First-principles data

| Compound | Space group | Case | Method | Result | lab value |
|---|---|---|---|---|---|
| stibnite (antimony trisulfide) | - | - | DFT-PBEsol | length of lattice vector a 11.305 Å; unit cell dimension b 3.833 Å; unit cell dimension c 10.928 Å | a = 11.33, b = 3.83, c = 11.25 Å (diffraction, on the paper's own axes) |
| InAl₅AsSb₅ | P3m1, #156 | (112̄0)-plane biaxial strain: -1.5% | DFT-HSE06 | length of lattice vector a 4.318 Å; unit cell dimension c 20.99 Å; D_calc 4.519 g cm⁻³; ⟨dNN⟩ 2.608 Å; shortest As–neighbor distance in the first coordination shell 2.437 Å; distance from arsenic to the furthest atom in its first coordination sphere 2.651 Å | - |
| U₂N₂Te | I4/mmm, #139 | C_N defect, 1/10 substitution | DFT-PBEsol | length of lattice vector a 3.830 Å; unit cell dimension c 12.35 Å; average nearest-neighbor distance at the 4-coordinate dopant site 2.239 Å; relative variation of the volume per atom -0.053 % | - |
| C₃S₈ | P1̄, #2 | at a pressure of 1 GPa | r2SCAN+D3(BJ) | length of lattice vector a 4.201 Å; unit cell dimension b 9.022 Å; unit cell dimension c 11.52 Å; D_calc 2.296 g cm⁻³; ⟨dNN⟩ 1.742 Å | C3S8 (P-1): a = 4.42, b = 9.136, c = 11.762 Å (X-ray diffraction, on the paper's own axes) |
| Y₄SiPSe₂ | P2/m, #10 | - | DFT-r2SCAN | length of lattice vector a 7.059 Å; unit cell dimension b 4.073 Å; unit cell dimension c 7.121 Å; D_calc 4.920 g cm⁻³; ⟨dNN⟩ 2.855 Å; β angle of the conventional unit cell 109.3 deg | - |
| TiNiCo₂ | P4/mmm, #123 | at a pressure of 5 GPa | DFT-PBEsol | length of lattice vector a 3.524 Å; unit cell dimension c 3.509 Å; D_calc 8.553 g cm⁻³; ⟨dNN⟩ 2.487 Å; shortest Co–neighbor distance in the first coordination shell 2.487 Å; distance from cobalt to the furthest atom in its first coordination sphere 2.492 Å | - |
| PtNi | Pmmn, #59 | - | DFT-PBEsol | length of lattice vector a 2.671 Å; unit cell dimension b 3.688 Å; unit cell dimension c 5.250 Å; D_calc 16.30 g cm⁻³; ⟨dNN⟩ 2.511 Å; shortest Pt–neighbor distance in the first coordination shell 2.511 Å | - |
| Sn₂HgBi₂ | I4/mmm, #139 | - | DFT-r2SCAN | length of lattice vector a 5.064 Å; unit cell dimension c 14.14 Å; D_calc 7.841 g cm⁻³; ⟨dNN⟩ 3.267 Å | - |